Computed values

Tl2PO3 in Pbca, no. 61 by r²SCAN+rVV10 → cell volume per atom 17.9 Å³ per atom
In2Si2O7 in C2/m, no. 12 by HSE06 hybrid DFT → cell volume per atom 12.0 Å³ per atom; vs expt.: volume = 11.89 Å³/atom (300 K, diffraction)
PbCl2 in Fm-3m by DFT (PBEsol) → cell volume per atom 27.6 Å³ per atom; vs expt.: PbCl2 (Pnma): volume = 25.91 Å³/atom (diffraction)
Rh in Fm-3m, no. 225 by DFT (PBEsol) → cell volume per atom 13.5 Å³ per atom; vs expt.: volume = 13.75 Å³/atom (diffraction)
Ti3Mo4B8C2 in Immm, no. 71 by r2SCAN meta-GGA → cell volume per atom 9.3 Å³ per atom
Ti2AuC in P63/mmc by r2SCAN meta-GGA → cell volume per atom 13.8 Å³ per atom
LiZrRuGe in F-43m, no. 216 by r2SCAN meta-GGA → cell volume per atom 15.1 Å³ per atom
rock-salt NaF in Fm-3m, +1% uniaxial strain along [111] by DFT (PBE) → cell volume per atom 13.0 Å³ per atom; vs expt.: unstrained NaF (Fm-3m): volume = 12.44 Å³/atom (303 K, diffraction)
SbOBr in P21, no. 4 by r²SCAN+D4 → cell volume per atom 22.4 Å³ per atom
U(BO3)2 in P-3m1 by r²SCAN+rVV10 → cell volume per atom 13.8 Å³ per atom; vs expt.: U(BO3)2 (C2): volume = 12.88 Å³/atom (296 K, diffraction)
PNCl2 in P41, no. 76 by rev-vdW-DF2 → cell volume per atom 21.7 Å³ per atom; vs expt.: PNCl2 (Pnma): volume = 22.48 Å³/atom (120 K, diffraction)
SnGe3O8 in Immm, no. 71 by PBEsol+D3(BJ) → cell volume per atom 10.3 Å³ per atom
TaVW2 in P4/mmm, no. 123 by DFT (PBEsol) → cell volume per atom 15.4 Å³ per atom
MnCo3 in P63/mmc, no. 194 by r2SCAN meta-GGA → cell volume per atom 11.5 Å³ per atom
BaCu5ZnP2 in P4/mmm by r2SCAN meta-GGA → cell volume per atom 16.2 Å³ per atom
rock-salt RbCl in Fm-3m by DFT (PBEsol) → cell volume per atom 35.0 Å³ per atom; vs expt.: volume = 35.63 Å³/atom (diffraction)
LaPb3 in Pm-3m, no. 221 by WC → cell volume per atom 29.6 Å³ per atom; vs expt.: volume = 30.16 Å³/atom (diffraction)
GeF2 in P212121 by r2SCAN meta-GGA → cell volume per atom 16.3 Å³ per atom; vs expt.: volume = 16.73 Å³/atom (diffraction)
CsK2As in Fm-3m, no. 225 by r2SCAN meta-GGA → cell volume per atom 35.3 Å³ per atom
CsAgO2 in Cmcm, no. 63 by DFT (PBEsol) → cell volume per atom 23.6 Å³ per atom
SrMg3O4 in Pm-3m, no. 221 by PBE+D3(BJ) → cell volume per atom 11.9 Å³ per atom
MgCdTe2 in P3m1, no. 156 by revTPSS → cell volume per atom 34.6 Å³ per atom
fcc Al by r2SCAN meta-GGA → cell volume per atom 15.9 Å³ per atom; vs expt.: volume = 16.60 Å³/atom (diffraction)
IrO2 in P42/mnm, no. 136, at p = 3 GPa by PET-OMAD-S (machine-learned potential) → cell volume per atom 10.4 Å³ per atom; vs expt.: IrO2 (P42/mnm) at ambient pressure: volume = 10.68 Å³/atom (diffraction)